Formula; Symmetry; Case; Theory; Electronic specific heat coefficient [mJ/(mol K²)]; measured
AlN4RuW2; P3m1; -; PBEsol+DMFT; 9.976; -
Ag4BiNi4; I4/mmm; keeping the Ag4Cd4Bi lattice; PBEsol+DMFT; 358.20; -
Mn6N; P-31m; (0001) biaxial strain, ε = -0.8%; PBEsol+DMFT; 28.441; -
AuCuPd4; C2/m; -; PBEsol+DMFT; 16.416; -
Co2MgNb(110) surface; Fm-3m; 8.4 Å thin film; PBEsol+DMFT; 12.348; -
HfS8VW2; Pmm2; superlattice with a 1 + 1 repeat; PBEsol+DMFT; 14.50; -
Ag3In2PdZr2; P-4m2; -; PBEsol+DMFT; 5.096; -
Al2C3Mo5; R-3m; keeping the Cr5Al2C3 lattice; PBEsol+DMFT; 13.59; -
PdTa3Zn2; P4/mmm; -; PBEsol+DMFT; 11.400; -
NNi3Sn; Pm-3m; -; PBEsol+DMFT; 11.960; -
CoGa5Y; P4/mmm; -; PBEsol+DMFT; 4.795; Sommerfeld coefficient 6.643 mJ/(mol K²) (from the heat capacity, on a single crystal)
Al8NiRh3; Pm-3m; -; PBEsol+DMFT; 12.83; -
Co2Pt3Ni2; I4mm; -; PBEsol+DMFT; 127.68; -
VSnS4; P21/c; -; PBEsol+DMFT; 30.684; -
Hf3MnN; Cmcm; -; PBEsol+DMFT; 11.525; -
Ni3SbSn2; P6/mmm; -; PBEsol+DMFT; 10.248; -
Fe5Si; P-62m; (0001) biaxial strain, ε = +0.5%; PBEsol+DMFT; 56.202; -
H4K2Ni; I4/mmm; -; PBEsol+DMFT; 3.241; -
IrRu5; P4/mmm; -; PBEsol+DMFT; 17.706; -
Ta4Cr; R-3m; -; PBEsol+DMFT; 16.540; -
Al2Co5Ni; Amm2; -; PBEsol+DMFT; 61.304; -
Al2PtV; P4/mmm; -; PBEsol+DMFT; 18.956; -
IrRu2; I4/mmm; -; PBEsol+DMFT; 7.536; -
BaRhZn2; R3m; -; PBEsol+DMFT; 3.940; -